DFT results

Within SG4, Ba4SbTe2I in I4/mmm is found to have a mean atomic volume of 42 Å^3/atom.
Within r²SCAN, Ca2SiO4 in Cm, monoclinic is found to have an E_form of -3.2 eV per atom. Experimentally, Ca2SiO4 (larnite, P21/c) has a formation enthalpy of -2319.6 kJ/mol (298 K).
Cu2GaAlOSe3 in P1, triclinic was studied in r2SCAN+D3(BJ)-ATM, where its mean atomic volume equals 18 Å^3/atom.
Sr2TeCl2 in P-3m1 was studied in WC, where its lowest zone-centre optic mode frequency (negative when imaginary) equals 81.27 cm^-1.
Within r2SCAN+U, InW3O9 in P6mm, hexagonal is found to have a Vzz(In) of 2.73 ×10²¹ V/m², an EFG asymmetry parameter η at the In site of 0.00, an In quadrupolar coupling constant CQ (absolute value) of 51.0 MHz, a highest pure quadrupole resonance frequency of indium of 8.50 MHz, a Vzz(W) of -16.7 ×10²¹ V/m² and an EFG asymmetry parameter η at the W site of 0.29.
beta-GaS in P6_3/mmc, hexagonal was studied in r2SCAN+rVV10, where its BTE-calculated LTC along the a axis at 300 K using r2SCAN equals 40.82 W/mK, its b-axis lattice thermal conductivity at 300 K from the Boltzmann transport equation with r2SCAN equals 40.82 W/mK, its c-axis lattice thermal conductivity at 300 K from the Boltzmann transport equation with r2SCAN equals 3.04 W/mK, its phonon mean free path at 50% cumulative lattice thermal conductivity at 300 K (BTE, r2SCAN) equals 144.8 nm, its average LTC at 300 K excluding isotope scattering, from r2SCAN Boltzmann transport calculations equals 30.29 W/mK and its Γ_4ph/Γ_total of heat-carrying phonons at 300 K (r2SCAN, BTE) equals 11.0 %. As measured, it has a thermal conductivity of 10 W/(m K) (single crystal, in the basal plane, 295 K, steady-state heat flow).
Within r²SCAN, Cu2Au4GaSb in R-3m, rhombohedral is found to have an optical reflectivity R at 450 nm of 62 %, an optical reflectivity R at 550 nm of 70 %, an optical reflectivity R at 633 nm of 72 % and an optical reflectivity R at 650 nm of 73 %.
Within r²SCAN, the (100) surface of La4As2O3S6 in Iba2 (ending in As (out of AsS) over S, S, S (out of AsS) and La) is found to have a change in distance of the outermost As atoms from the slab midplane on relaxation of 0.24 Å.
Rh4In3Ga in P4/mmm, tetragonal was studied in r²SCAN, where its K0 equals 179 GPa.
AuCu2SbS4 in I-42m, tetragonal (+1% uniaxial strain parallel to [001]) was studied in HSE06, where its mean atomic volume equals 21 Å^3/atom.
CGe7 in Pmm2, orthorhombic was studied in PET-OMat-S (machine-learned potential), where its E_form equals 0.3 eV per atom.
A disordered solid solution of Nb3Te0.5Sn0.5 in Pm-3n, cubic was studied in r²SCAN, where its average Nb–Te nearest-neighbor distance equals 2.95 Å and its average Nb–Sn nearest-neighbor distance equals 2.96 Å.
Within r²SCAN, Li4PdNp3S8 in C2/m is found to have a net magnetic moment μ of 0.2 μB per atom.
Within r²SCAN, β-MoSi2 is found to have a powder SHG coefficient of 0.00 pm/V and a maximum SHG coefficient d for parallel pump and harmonic polarizations of 0.00 pm/V.
Within r²SCAN, Mg14NiBi in P-6m2, hexagonal is found to have an unscreened plasma energy of the conduction electrons of 4.32 eV, a minimum unscreened plasma energy over polarizations of 4.23 eV, a ħω of the lowest plasmon of 11.53 eV, a Q_LSP (−ε′/ε″) at 633 nm of 1.1, a solar absorptance of an opaque sample of 20 % and a T_lum (film thickness 10 nm) of 16 %.
Ti10Zn8InGa in I4/mmm, tetragonal was studied in SG4, where its D(E) averaged from about 0.4 eV below to about 0.4 eV above EF equals 0.969 states/eV per atom.